Simulation summary

crystal & space group & system & experiment & theory & remark & result \\
\hline
Ta$_{6}$Nb & R$\bar{3}$ & - & - & HSEsol & - & calculated band gap 0.00 eV \\
Rb2CuAuO4 & Amm2 & - & - & HSE06 & - & calculated minimum direct band gap 2.88 eV; calculated band gap including spin-orbit coupling 2.40 eV; calculated smallest same-k valence-to-conduction gap with SOC 2.77 eV \\
C$_{4}$H$_{12}$CuN$_{2}$O$_{4}$ & P2$_{1}$/c & - & - & r2SCAN+rVV10 shifted to the HSE06 gap & - & direct-transition absorption onset at α = 1 × 10⁴ cm⁻¹ 4.81 eV; calculated offset of the absorption onset above the band gap 0.89 eV; direct-transition absorption onset at α = 10 × 10⁴ cm⁻¹ 6.15 eV; absorption coefficient at 589 nm from direct transitions 0.00 per μm; limiting efficiency of a 0.5-micrometre-thick solar cell based on the direct absorption spectrum 0.0 % \\
MgHfN$_{2}$ & Pnma & at 600 K & - & r2SCAN & - & third- to second-order force ratio F$_{3}$/F$_{2}$ in percent at classical thermal displacements 19; percent 4-phonon contribution to τ⁻¹ of heat-carrying phonons 6; 100 × κ$_{C}$/(κ$_{P}$ + κ$_{C}$) 4 \\
CsRbCO3 & C2/c & - & - & r2SCAN & - & density 4.05 g cm⁻³ \\
AlPO4 & Ima2 & - & AlPO4 (berlinite, P3121): density 2.56 g/cm³ & r2SCAN & - & E above hull 19 meV/atom; cohesive energy (E$_{coh}$) 5.90 eV atom⁻¹; density 1.87 g cm⁻³ \\
ScPd$_{2}$Si$_{2}$ & I4/mmm & - & - & r2SCAN & - & shear modulus G 46.5 GPa; Young's modulus (Y) 126 GPa; Poisson ratio (ν) 0.36; density 6.52 g cm⁻³; bulk modulus under hydrostatic loading 144 GPa; elastic anisotropy (universal index) 0.22 \\
CeYCu$_{2}$O$_{2}$Te$_{2}$ & P4mm & - & - & r2SCAN & - & Te 5p orbital occupancy per atom 4.8; occupied Te 5p band center relative to the valence band maximum -3.91 eV \\
HfZrVNi & P4mm & - & - & PET-OMat-S (machine-learned potential) & - & volume per atom 17.1 Å³/atom \\
SrVO$_{3}$Cl & Pnma & - & - & r2SCAN & - & B$_{0}$ 65 GPa \\
BaSe$_{3}$ & P4mm & - & BaSe3 (P-421m): volume 28.15 Å³/atom (diffraction) & r2SCAN+rVV10 & - & volume per atom 28.9 Å³/atom \\
La$_{5}$Al$_{2}$Sn & I4/mcm & - & - & r2SCAN & - & calculated band gap 0.00 eV \\
Na$_{2}$BeB$_{2}$O$_{5}$ & C2/c & at 600 K & - & r2SCAN & - & frequency at 50% cumulative lattice thermal conductivity 98 cm^-1; frequency at 90% cumulative lattice thermal conductivity 668 cm^-1 \\
Mn$_{3}$VBr$_{8}$ & R$\bar{3}$m & - & - & r2SCAN+U+rVV10 & - & average electron effective mass 2.60 m_0 \\
KLiPO$_{3}$F·H$_{2}$O & P2$_{1}$/c & conduction-band electrons & - & HSE06 with spin–orbit coupling & - & 900 K Seebeck coefficient when doped to 1e+18 carriers per cubic centimeter -557 μV K⁻¹; 900 K Seebeck coefficient when doped to 1e+19 carriers per cubic centimeter -360 μV K⁻¹; 900 K Seebeck coefficient when doped to 1e+20 carriers per cubic centimeter -173 μV K⁻¹ \\
Pb$_{6}$B$_{10}$O$_{21}$ & P$\bar{1}$ & thallium substitutional on lead, site 2i at 0.34 0.14 0.7 & - & r2SCAN with HSE06 band edges & - & E$_{ZPL}$ (electron capture, initial charge 0) 3.25 eV; d$_{FC}$ (electron capture, initial charge state 0) 1.28 eV; mean phonon energy ħω for electron capture at q = 0 59 meV; classical electron capture barrier ΔE$_{b}$ (initial charge 0) 0.75 eV; emission peak energy for radiative electron capture in charge state 0 1.96 eV; emission linewidth at 300 K for electron capture by the 0 charge state 0.72 eV \\
Sc$_{3}$Hf$_{2}$N$_{4}$ & C2/m & - & - & r2SCAN & - & CIE L* 76; CIE a* -4; yellowness (b*) 9; chroma (C*$_{ab}$) 10 \\
Ca$_{3}$Zn$_{2}$Bi$_{4}$ & C2/m & - & - & r2SCAN+rVV10 & - & elastic tensor component C$_{46}$ 5.4 GPa \\
Ca$_{8}$Pd$_{6}$CuAg & Fmm2 & -1.5% biaxial strain in the (100) plane & - & vdW-DF & - & DOS near E$_{F}$ (about ±0.4 eV) 0.379 states/eV per atom \\
USn$_{2}$S$_{4}$ & Pbam & - & - & r2SCAN+rVV10 & - & local magnetic moment on U 1.90 μ_B \\
C$_{24}$H$_{18}$Cu$_{2}$I$_{2}$N$_{4}$O$_{3}$ & C2 & - & - & r2SCAN+rVV10 & - & density 2.38 g cm⁻³ \\
Cd$_{6}$S$_{4}$TeSe & Cm & - & - & Stillinger-Weber (force field) & - & volume per atom 26.7 Å³/atom \\
Ca2Ir3PdGe4 & P-4m2 & - & - & optB86b-vdW & - & DOS near E$_{F}$ (about ±0.4 eV) 0.529 states/eV per atom \\
NbNiRuZn & F-43m & - & - & r2SCAN & - & Nb 4d contribution to N(E$_{F}$) in states per eV per Nb atom 0.87; Ni 3d contribution to N(E$_{F}$) in states per eV per Ni atom 0.79; Ru 4d contribution to N(E$_{F}$) in states per eV per Ru atom 0.51; Zn 3d contribution to N(E$_{F}$) in states per eV per Zn atom 0.015 \\
Pbca ZnAs(010) on P3221 SiO2(10-10), fit 2 & - & - & - & r2SCAN+rVV10 & - & shortest interfacial contact distance 1.81 Å \\
Pd$_{7}$AgGa$_{2}$ & I4/mmm & - & - & r2SCAN & - & ρ × λ (worst axis) 18.8 ×10⁻¹⁶ Ω m² \\
BiSbTe$_{3}$ & R3m & antimony vacancy, in the growth that favours it most & - & r2SCAN+rVV10 with HSE06 band edges & further charges may be stable & defect formation energy of the +3 charge state for E$_{F}$ at the valence band edge 1.02 eV; defect formation energy of the +2 charge state for E$_{F}$ at the valence band edge 1.06 eV; defect formation energy of the +1 charge state for E$_{F}$ at the valence band edge 0.97 eV; defect formation energy of the -3 charge state for E$_{F}$ at the valence band edge 1.09 eV \\
VCu$_{3}$ & Pm$\bar{3}$m & on the lattice of VIr3 & - & HISS & - & lowest q = 0 optical phonon frequency ν$_{opt}$ (minus sign if imaginary) 148.2 cm^-1 \\
Ga$_{2}$BiSb & P$\bar{4}$m2 & - & - & r2SCAN+rVV10 & - & calculated band gap including spin-orbit coupling 0.00 eV \\
HfZrO$_{4}$ & Pc & defect pair of a strontium substitutional on hafnium and a hydrogen interstitial defect, an ordered alloy & - & HSE06 & - & (3-/-) thermodynamic transition level above the valence band edge 4.05 eV; (3-/-) thermodynamic transition level below the conduction band edge 1.53 eV \\
amorphous Si41B29Ca16Y14 oxide & - & - & - & r2SCAN & a learned potential made the glass & zero-frequency dielectric constant 7.423 \\
AcAg$_{3}$F$_{8}$ & Cm & - & - & r2SCAN & - & ΔH$_{f}$ -2.30 eV atom⁻¹ \\